When a statistically disordered mixed crystal of Cu<sub>2</sub>ZnSi<sub>0.25</sub>Ge<sub>0.75</sub>S<sub>4</sub> (Pmn2<sub>1</sub>) is calculated with r2SCAN, the ΔE<sub>f</sub> is -0.59 eV atom⁻¹.
When K<sub>2</sub>AuTaS<sub>4</sub> (Fddd) is calculated with r2SCAN+rVV10, the electron effective mass along [100] is 0.95 m_0, the conduction-band effective mass along b is 1.4 m_0 and the electron m* (∥ c) is 1.4 m_0.
We ran r2SCAN on Ti<sub>3</sub>C<sub>2</sub>O<sub>2</sub> (R-3m) and found that its D<sub>calc</sub> is 4.37 g/cc, its cohesive energy is 6.87 eV atom⁻¹ and its total density of states (TDOS) at E<sub>F</sub> is 0.105 per eV per atom.
When glassy Ta<sub>2</sub>O<sub>5</sub>–TiO<sub>2</sub>–La<sub>2</sub>O<sub>3</sub> (48.4 mol% Ta<sub>2</sub>O<sub>5</sub>, 41.3 mol% TiO<sub>2</sub>, 10.3 mol% La<sub>2</sub>O<sub>3</sub>) is calculated with r2SCAN+rVV10 (remark: a learned potential made the glass; this method failed its lab check; its conductivities tend to be low), the Allen-Feldman thermal conductivity at 100 K is 0.365 W m⁻¹ K⁻¹, the Allen-Feldman thermal conductivity at 150 K is 0.496 W m⁻¹ K⁻¹, the Allen-Feldman thermal conductivity at 200 K is 0.593 W m⁻¹ K⁻¹, the Allen-Feldman thermal conductivity at 250 K is 0.664 W m⁻¹ K⁻¹, the Allen-Feldman thermal conductivity at 400 K is 0.785 W m⁻¹ K⁻¹ and the Allen-Feldman thermal conductivity at 500 K is 0.824 W m⁻¹ K⁻¹.
Experiment gives RuAl2 (Fddd) a band gap of 0.3 eV (polycrystal, 95% dense, Arrhenius fit of resistivity above 500 K). We ran TASK on RuAl<sub>2</sub> (Fddd) and found that its calculated bandgap is 0.27 eV.
When orthorhombic AlTaO<sub>4</sub>(010) with a rhombohedral AlF<sub>3</sub>(10-14) overlayer is calculated with r2SCAN+rVV10 with HSE06 band edges, the VBO (AlF<sub>3</sub> relative to AlTaO<sub>4</sub>) is -3.21 eV and the CBO (AlF<sub>3</sub> relative to AlTaO<sub>4</sub>) is 2.55 eV.
We ran r2SCAN on ScCoSn (P4/nmm) and found that its magnitude of the Co quadrupole coupling constant is 20.1 MHz, its frequency of the uppermost Co NQR line is 3.96 MHz, its main component V<sub>zz</sub> of the EFG tensor at Sn is -0.77 ×10²¹ V/m² and its electric field gradient asymmetry η at the tin nucleus is 0.56.
We ran r2SCAN+rVV10 on HgRuCl<sub>6</sub> (C2/m) and found that its E above hull is 19 meV/atom, its cohesive energy is 2.71 eV atom⁻¹, its D<sub>calc</sub> is 4.31 g/cc and its ΔH<sub>f</sub> (incl. SOC) is -0.788 eV atom⁻¹.